DFT results

Experiment gives HgTe (zinc blende, F-43m) a highest zone-centre phonon of 116 cm⁻¹ (film, 1.5 K, resonant Raman scattering). cinnabar mercury(II) telluride was studied in PBE (remark: without LO-TO splitting), where its highest-frequency Γ mode without LO–TO splitting equals 169 cm-1.

Within PBE, AlB2-type LuB2 in P6/mmm (remark: without LO-TO splitting) is found to have a highest-frequency Γ mode without LO–TO splitting of 669 cm-1.

the silver gold sulfide AgAuS in Cmcm was studied in PBEsol (remark: without LO-TO splitting), where its highest-frequency Γ mode without LO–TO splitting equals 301 cm-1.

the palladium nickel silicide PdNiSi4 in P4/mmm was studied in r2SCAN (remark: without LO-TO splitting), where its highest-frequency Γ mode without LO–TO splitting equals 370 cm-1.